- monoclinic Cu₄KAsS₄ [P2₁]: r2SCAN formation energy -0.47 eV atom⁻¹
- trigonal Sc₃GeS₂ [P3̄m1]: HSE06 formation energy -1.66 eV atom⁻¹
- rhombohedral Os₃Se₈ [R3̄]: r2SCAN formation energy -0.17 eV atom⁻¹
- rhombohedral Cu₂Y₁₄P₆S₇ [R3̄m]: r2SCAN formation energy -1.95 eV atom⁻¹
- orthorhombic Pb₃HgS₃Se [Pmmm]: r2SCAN formation energy -0.48 eV atom⁻¹
- trigonal Zn₄CdS₅ [P3m1]: r2SCAN formation energy -0.92 eV atom⁻¹
- orthorhombic V₃Ti₂P₅ [Pmma]: r2SCAN+rVV10 formation energy -1.06 eV atom⁻¹
- tetragonal Sr₆P₃O₂ [I4/mmm]: r2SCAN+rVV10 formation energy -1.85 eV atom⁻¹
- orthorhombic Nb₂PS [Pmm2]: r2SCAN formation energy -1.14 eV atom⁻¹
- tetragonal CuMgP [P4/nmm]: TM formation energy -0.44 eV atom⁻¹
- tetragonal Ca₄GeSe₅ [I4]: HSE06 formation energy -1.78 eV atom⁻¹
- CdHg3TeSe3 [Cm]: MS2 (remark: doubtful: it includes the strain energy of another functional's geometry) formation energy -0.25 eV atom⁻¹
- monoclinic AuHf₄Si₄ [C2/m]: r2SCAN formation energy -0.76 eV atom⁻¹
- trigonal ZnHg₂MgTe₄ [P3m1]: r2SCAN+SOC formation energy -0.49 eV atom⁻¹
- Ba2Pt4Zn3In [P-4m2]: r2SCAN formation energy -0.71 eV atom⁻¹
- triclinic ReHgO₃ [P1̄]: r2SCAN+rVV10 formation energy -1.38 eV atom⁻¹
- Sn2VO3 [P-1]: r2SCAN+U+rVV10 formation energy -1.66 eV atom⁻¹
- DyCdInCl6 [P-31c]: r2SCAN+rVV10 formation energy -1.88 eV atom⁻¹
- monoclinic ZrHf₂Se₅S [Cm]: PET-MAD-S 1.6 (machine-learned potential) formation energy -1.53 eV atom⁻¹
- tetragonal Nb₅Si₃ (pentaniobium trisilicide) [I4/mcm]: BLYP formation energy -0.48 eV atom⁻¹; vs measured: formation enthalpy = -485.3 kJ/mol (298 K)
- apatite-type Mn₃Ba₅O₁₂F: r2SCAN+U formation energy -2.57 eV atom⁻¹
- tetragonal Ni₂PtTa [P4/mmm]: HSE06 formation energy -0.37 eV atom⁻¹
- tetragonal GaZr₂ [I4/mcm]: HSE06 formation energy -0.52 eV atom⁻¹; vs measured: formation enthalpy = -160 kJ/mol (by direct synthesis calorimetry)
- hexagonal GaPt₂ [P6₃/mmc]: r2SCAN formation energy -0.53 eV atom⁻¹